r2SCAN+rVV10 predicts that melt-quenched amorphous Ta0.31Hf0.28Ti0.21Ge0.2O2.16 (remark: a learned potential made the glass) has a mean Born charge (Ge) of 3.91 e, a mean Born charge (Hf) of 5.07 e, a mean Born charge (O) of -2.33 e, a mean Born charge (Ta) of 5.82 e and a mean Born charge (Ti) of 4.85 e.
r2SCAN gives HfW7 in P4/mmm a product of λ and the phonons' mean square energy in r2SCAN of 79 meV² and a logarithmic mean energy of the phonons that couple in r2SCAN of 18.1 meV.
r2SCAN predicts that tetragonal Sc4Mn4Si7 in I4/mmm has a volume of 14.9 Å³/atom.
r2SCAN+rVV10 gives rhombohedral CaBi2O4 in R-3m an exfoliation energy of 17.5 meV/Å², an exfoliation energy of 33 meV/atom and an exfoliation energy from a better stacking of 22.2 meV/Å².
r2SCAN+rVV10 with HSE06 band edges gives MgMoN2 (10-12) contacted by CuAl2 (101) (remark: this method failed a lab check: a barrier's change between two metals on one substrate) an electron barrier of 1.09 eV and a hole barrier of 0.191 eV.
r2SCAN gives rhombohedral Ca2Au17 in R-3m a states at the Fermi level of 0.23 per eV per atom.
r2SCAN+rVV10 gives CsTl2In3Br6 in C2/m a mean electron effective mass of 0.39 m_e.
r2SCAN gives the (10-11) facet of hexagonal Co2Al5 in P63/mmc (Al-terminated, with Al and 2 Co beneath) a work function of 4.28 eV.
r2SCAN predicts that orthorhombic Sr2Ag4Zn5 in Fmmm has a nearest neighbours (Ag–Zn) of 2.65 Å and a nearest neighbours (Sr–Ag) of 3.20 Å.
SCAN+rVV10 predicts that a neutral As monovacancy (V_As) (site 5 of 7) in monoclinic In8PAs7 in Pm (32-atom cell, chemical potentials of the pure elements) (remark: doubtful: it includes the strain energy of another functional's geometry) has a formation energy of 2.54 eV.
r2SCAN+rVV10 with HSE06 band edges gives MoO3 (100) deposited on Cu2WS4 (001) a valence offset (film less substrate) of -2.14 eV and a conduction offset (film less substrate) of -1.23 eV.
r2SCAN predicts that the (100) surface of Na2Pd(NO3)4 in P21/c (ending in O over O and N) has a surface energy of 0.11 J/m2.
optPBE-vdW predicts that Hf3TiSn8 in P422 (remark: doubtful: the cell and its end members may not have kept one structure) has an energy of mixing from HfSn2 and TiSn2 in the I4/mcm structure of 3.307 meV/atom.
r2SCAN+rVV10 gives CaTi2O4 (001) grown on ferroelectric orthorhombic HfO2 (110) (remark: this method failed a lab check: work of separation) a work of separation of 1.91 J/m².
PET-OMAD-S (machine-learned potential) gives triclinic ZnInGaSe3Te in P1 ([100] axis strained uniaxially by +1.2%) a volume of 27.0 Å³/atom.
r2SCAN predicts that tetragonal TiVGa in P4/nmm has a permittivity at 633 nm (ε1) of 3.0 and a permittivity at 633 nm (ε2) of 28.
r2SCAN with HSE06 band edges predicts that a Ni dopant on a Zn site (Ni_Zn) in cubic zinc indium sulfide (growth conditions giving the lowest defect formation energy) has a formation energy with Fermi level at valence band top (charge -2) of 5.06 eV.
r2SCAN with hybrid band edges predicts that the a-Hf0.8Ga0.2O1.9–InAlAs2 interface (remark: a learned potential made the glass; this method failed its lab check) has an electron barrier of 1.447 eV and a hole barrier of 2.91 eV.
r2SCAN gives rhombohedral EuPaP2 in R-3m a wavelength (dip in reflectance) of 410 nm and a reflectance (dip in reflectance) of 36 %.
AM05 gives orthorhombic PbFeO(BO3) in Pnma a volume of 12.5 Å³/atom. As measured, PbFeO(BO3) (Pnma) has a volume of 12.39 Å³/atom (293 K, diffraction).
r2SCAN+rVV10 gives ZrN (100) grown on Ta3I7 (001) a shortest distance across of 3.02 Å and an interface dipole of -2.65 eV.
r2SCAN+rVV10 gives P63/mmc Ti3Al(0001) on P212121 ZnO2H2(010) (remark: this method failed a lab check: work of separation) a work of separation of 2.63 J/m².
r2SCAN predicts that tetragonal CaPtGaAl2 in I4mm has an interband ε2 (0.5 eV) of 22, an interband ε2 (0.75 eV) of 25, an interband ε2 (1 eV) of 25, an interband ε2 (1.25 eV) of 29, an interband ε2 (1.5 eV) of 24 and an interband ε2 (2 eV) of 20.
r2SCAN+rVV10 gives monoclinic Ca2MgSn3Te6 in C2/m a rms displacement along one axis at 298 K (Ca) of 0.111 Å, a rms displacement along one axis at 298 K (Mg) of 0.150 Å, a rms displacement along one axis at 298 K (Sn) of 0.130 Å and a rms displacement along one axis at 298 K (Te) of 0.110 Å.
HSEsol+SOC predicts that tetragonal MoPtAl2 in P4/mmm ((001) plane strained biaxially by -2%) has a volume of 14.0 Å³/atom.
r2SCAN+U predicts that trigonal KMnCrF6 in P-31c has an other spins edge below the valence band top of 2.96 eV and an other spins edge above the conduction band bottom of 0.86 eV.
r2SCAN with spin-orbit coupling, ΔSCF scaled to measurement predicts that langasite-type La3Ga5SnO14 (ion: Bi3+) has an energy of Bi³⁺'s A band in absorption of 4.284 eV and an energy of Bi³⁺'s emission of 3.46 eV.
r2SCAN predicts that SrAg2Al in R-3m (remark: metallic, and in good metals electrons carry most of the heat) has an electronic thermal conductivity by Wiedemann Franz at 300 K of 64 W/(m K), a bulk over shear modulus of 2.03, a longitudinal sound speed of 3.80 km/s, a transverse sound speed of 2.07 km/s, a mean sound speed of 2.31 km/s, a Debye temperature of 236 K and a minimum lattice thermal conductivity of 0.52 W/(m K).
r2SCAN+rVV10 gives BaAg2 (011) grown on CuAl2 (101) a work of separation of 1.54 J/m², a shortest distance across of 2.59 Å and a contact potential of -2.31 eV.
r2SCAN predicts that Pa2TeO8 in C2/m has a mean Bader charge (Pa) of 3.06 e, a mean Bader charge (Te) of 3.52 e and a mean Bader charge (O) of -1.21 e.
r2SCAN gives tetragonal V2FeIr9 in P4/mmm (remark: not the ground state) a volume of 13.8 Å³/atom.
RPA, on RPBE's structures gives the (001) facet of orthorhombic PtAgAu4 in Cmcm (sites: 1) an adsorption energy of OH in the RPA of 0.98 eV, an adsorption energy of OOH in the RPA of 4.32 eV and an adsorption energy of OH less that of OOH in the RPA of -3.34 eV.